Simulation summary

Ge₃Sb₄ (R3̄m) by rev-vdW-DF2 -> magnetization M 0.00 Bohr magnetons per atom
PrSbO4 (P21/c) by r²SCAN -> average Bader volume of Pr 17.8 Å3, average Bader volume of Sb 9.0 Å3, average Bader volume of O 14.9 Å3
2H-GeSi by r²SCAN with spin–orbit coupling (remark: The undoped crystal's own electrons and holes change the coefficient by 10 μV/K or more up to 10¹⁸ per cm³ at 600 K and up to 10¹⁹ at 900 K, and the second set's often at heavier doping and lower temperature too. Those values, of which some even have their sign reversed, hang on the gap, and on giving electrons and holes the same relaxation time. r2SCAN usually makes a gap too narrow. HSE06 gives these bands a gap of 0.91 eV) -> intrinsic Seebeck coefficient at 600 K -221 μV K⁻¹, intrinsic Seebeck coefficient at 900 K -185 μV K⁻¹
Ga₄BaO₇ (Pmn2₁), -0.5% (001) biaxial strain by DD-r²SCANH -> calculated VBM–CBM gap 6.11 eV
La₃AsO₃ (R3̄) by r²SCAN -> electron occupation of the 5d subshell per lanthanum atom 1.4, DOS-weighted average of E − E_VBM over occupied La 5d states -3.21 eV, electron occupation of the 4f subshell per lanthanum atom 0.2, DOS-weighted average of E − E_VBM over occupied La 4f states -2.49 eV, electron occupation of the 4s subshell per arsenic atom 1.6, DOS-weighted average of E − E_VBM over occupied As 4s states -8.96 eV
CuC₂N₃ (Cmcm), (010) plane strained biaxially by +2%, remaining dimensions unchanged by rVV10 (remark: doubtful: it relaxed to a cell whose proportions differ from the given one's by over 8%; without LO-TO splitting) -> highest Γ-point phonon frequency 2358 cm^-1; vs observed: unstrained CuC2N3 (Cmcm): highest zone-centre phonon = 2294 cm⁻¹ (powder, Raman and infrared spectroscopy)
perovskite PdLaO₃, (100) surface plane, 2 O termination above La by r²SCAN -> average surface stress (fxx + fyy)/2 (positive in tension) 1.6 N/m
NiVCaP₂ (I4̄m2) by r²SCAN -> modulus of elasticity in shear 37.9 GPa, E 96.7 GPa, transverse contraction ratio 0.28, crystal density 4.24 g/cc, bulk modulus of elasticity 61.0 GPa, universal anisotropy index (5G_V/GR + KV/KR − 6) 2.0
Ti₂N₂F (I4/mmm) by PBEsol+DMFT at 600 K, paramagnetic -> mass enhancement m*/m from DFT+DMFT 1.18, Sommerfeld constant per formula unit calculated within DMFT 6.1 mJ/(mol K²), instantaneous local moment from dynamical mean-field theory 1.328 μB, long-lived local magnetic moment (DMFT) 0.09 μB, charge gap of the paramagnetic DMFT solution 0.0 eV
Ti₃C₂As (P6₃/mmc) by PET-OMat-S (machine-learned potential) -> ΔEf -0.94 eV/atom
Zn₇AgY₂ (P4̄m2) by r²SCAN -> bandwidth of hyperbolic dispersion 0.00 eV, mean interband ε″ (800–2500 nm) 34
NpHO (R3̄m) by r²SCAN -> electron effective mass in the ab plane 2.2 m0, me*[001] 1.4 m0
BiTlTe₂ (R3̄m), Ni dopant on a Bi site, under the most favorable growth conditions for the defect by r²SCAN+rVV10 with HSE06 band edges (remark: further charges may be stable) -> formation energy (charge -1, Fermi level at VBM) 1.21 eV, formation energy (charge -2, Fermi level at VBM) 2.16 eV, formation energy (charge -3, Fermi level at VBM) 2.99 eV
Hf₂ON₂ (C2/c) by r²SCAN shifted to the HSE06 gap -> refractive index in the long-wavelength limit 2.52, electronic part of the relative permittivity (εel) 6.37, refractive index at a wavelength of 589 nm 2.64, birefringence Δn at long wavelengths 0.119, birefringence (λ = 589 nm) 0.139, Abbe number Vd 17
Sn₂CuPd₃ (P4/mmm) by LDA -> cell volume per atom 15.8 A^3/atom
ZnYPO (P4/nmm) by r²SCAN -> energy above the ground-state hull 37 meV per atom, cohesive energy (E_coh) 5.01 eV/atom, crystal density 5.12 g/cc